Simulation summary

Within rSCAN, the (11-20) surface of SnGe2SeTe2 in P3m1 (8.5 Å film) is found to have a CBM depth below vacuum of 4.12 eV.
Within optB88-vdW, the Bi3SbSeTe5(010) surface in Cm, no. 8 (4.3 Å thick) is found to have a CBM depth below vacuum of 3.60 eV.
Within r2SCAN+rVV10, an atomically thin sheet of Bi2InSbTe6 in Pm, no. 6 (1 monolayer) (remark: doubtful) is found to have a CBM depth below vacuum of 4.80 eV.
Within WC, the In2GaNAs2(100) surface in Imm2, no. 44 (5.9 Å thick) is found to have a CBM depth below vacuum of 4.15 eV.
A sheet of LaLuGeI2 (two layers, turned 180°, I over Lu) was studied in PBE+D3(BJ) (remark: doubtful), where its CBM depth below vacuum equals 4.27 eV.
Within DFT-r2SCAN, the (11-20) surface of In3Al2AsSb4 in R3m (6.7 Å film) is found to have a CBM depth below vacuum of 4.64 eV.
the orthorhombic ZnGeN2(100) surface (8.3 Å thick) was studied in optB88-vdW, where its CBM depth below vacuum equals 4.72 eV.
Within DFT-PBEsol, the wurtzite GaSb(10-10) surface (11.2 Å thick) is found to have a CBM depth below vacuum of 4.11 eV. Measurements on GaSb (cubic, F-43m) find a surface electron affinity of 4.06 eV (300 K).
the AgCuS(010) surface in Cmcm, no. 63 (3.4 Å thick) was studied in LAK, where its CBM depth below vacuum equals 3.78 eV.
the zincblende ZnS(110) surface (13.3 Å thick) was studied in DFT (LDA), where its CBM depth below vacuum equals 3.84 eV. Experimentally, it has a surface electron affinity of 3.8 eV ((110) face, photoemission ionisation energy minus band gap).
the Si2CGe(010) surface in Cm, no. 8 (3.5 Å thick) was studied in DFT-PBEsol, where its CBM depth below vacuum equals 4.09 eV.
the wurtzite AlP(11-20) surface (7.7 Å thick) was studied in PBE+D3, where its CBM depth below vacuum equals 3.84 eV.